Computed values

r²SCAN+rVV10 gives ordered Hg0.25Cd0.75Te [P-43m] a density of 6.28 g/cm³, an energy above competing phases of 4 meV/atom and a cohesive energy of 2.25 eV/atom.
r2SCAN predicts that Mg3Pt6HgGa2 [I4/mmm] has a shear modulus of 59 GPa and a Young's modulus of 159 GPa.
r2SCAN predicts that Rb2UO4 [I4/mmm] (at 600 K) has a median free path (heat carriers) of 3.4 nm, a median speed (heat carriers) of 2.5 km/s and a median lifetime (heat carriers) of 1.7 ps.
r²SCAN+rVV10 gives CsRb3Br4 [Cmmm] a bulk over shear modulus of 2.21, a longitudinal sound speed of 2.63 km/s, a transverse sound speed of 1.40 km/s, a mean sound speed of 1.56 km/s, a Debye temperature of 134 K and a minimum lattice thermal conductivity of 0.25 W/(m K).
r2SCAN gives MgO [P63mc] a vibrational free energy (50 K) of 76 meV/atom, a vibrational free energy (100 K) of 75 meV/atom, a vibrational free energy (200 K) of 70 meV/atom, a vibrational free energy (298 K) of 58 meV/atom, a vibrational free energy (600 K) of -12 meV/atom and a vibrational free energy (1000 K) of -159 meV/atom.
r2SCAN gives Ni5Co2Hf2 [C2/m] a states at the Fermi level per eV per atom of its element (Hf 5d) of 0.55, a states at the Fermi level per eV per atom of its element (Co 3d) of 0.77 and a states at the Fermi level per eV per atom of its element (Ni 3d) of 0.47.
r2SCAN predicts that TaWMnSi6 [I4mm] has a bulk modulus of 191 GPa.
r2SCAN gives the neutral V_Ru defect in 6H-perovskite Ru2NdBa3O9 [P6_3/mmc] (Ru-rich) a unrelaxed formation energy of 9.33 eV.
r2SCAN predicts that ordered MnGa0.5Al0.5 [Pmmm] has a magnetic moment of 0.00 μB/atom.
r2SCAN gives Sc3SiN [Pm-3m] a field gradient Vzz (Sc) of -9.29 ×10²¹ V/m², a field gradient's asymmetry (Sc) of 0.00, a quadrupole coupling size (Sc) of 49.4 MHz, a highest NQR line (Sc) of 10.6 MHz, a field gradient Vzz (Si) of 0.00 ×10²¹ V/m² and a field gradient Vzz (N) of 0.00 ×10²¹ V/m².
r2SCAN predicts that Zn5MoTi6 [Cmmm] has an interband ε2 (3 eV) of 18 and an interband ε2 (5 eV) of 7.2.
HSE06 gives a nearest-neighbor Te_P–H_i pair in gallium phosphide (GaP) (remark: Te_P–H_i(+2) is lower with its parts further apart) a transition level above valence band (+2/0) of 0.61 eV and a transition level below conduction band (+2/0) of 1.63 eV.
r2SCAN predicts that calcium selenate (CaSeO4) [Cmce] has a rms displacement at 298 K (O, a) of 0.118 Å, a rms displacement at 298 K (O, b) of 0.117 Å and a rms displacement at 298 K (O, c) of 0.097 Å.
r²SCAN+U predicts that Co3Fe4(PO4)6 [P-1] has an energy above hull of 0.0 meV/atom and a density of 3.93 g/cm³.
r2SCAN gives TlAgSiSe4 [I-4] a lowest optical phonon at the zone centre (negative if imaginary) of 41.01 cm⁻¹.
r2SCAN gives LiSr2CN2Br3 [Fd-3m] a calculated band gap of 4.69 eV.
r²SCAN+U predicts that CoNa4O4 [P-1] has a magnetic moment of 0.00 μB/atom.
r2SCAN predicts that CuCaGe [Pnma] has a resistivity times mean free path along worst axis of 82.0 ×10⁻¹⁶ Ω m².
r²SCAN+rVV10 predicts that Fr3OAt [P6_3/mmc] has a field gradient Vzz (At) of -1.49 ×10²¹ V/m² and a field gradient's asymmetry (At) of 0.00.
r²SCAN+rVV10 predicts that C14H10ClN3Pt [C2/c] has a hole mass (along b) of 6.6 m_e, a hole mass (at 14° from [10−1]) of 7.3 m_e and a hole mass (at 20° from the normal to the ab plane) of 12 m_e.
LDA predicts that ZnRu2V [P4/mmm] (-1.5% uniaxial strain along [110]) (remark: doubtful: the differences between the cells may be largely numerical noise or rounding) has a lowest optical phonon at the zone centre (negative if imaginary) of -61.13 cm⁻¹.
revTPSS predicts that ordered Zr0.5Ti0.5O2 [Pmc2_1] has a calculated band gap of 2.90 eV. Experimentally, Zr0.5Ti0.5O2 (alloy, Pbcn) has a band gap of 3.65 eV (diffuse reflectance at room temperature).
r2SCAN predicts that Mo12Ge3Si [Pmmm] has a nearest neighbours (Mo–Mo) of 2.44 Å, a nearest neighbours (Mo–Si) of 2.73 Å and a nearest neighbours (Mo–Ge) of 2.75 Å.
r2SCAN predicts that TaTi7C8 [Fm-3m] has a states at Fermi level with spin-orbit coupling of 0.17 per eV per atom and a cohesive energy with spin-orbit coupling of 7.29 eV/atom.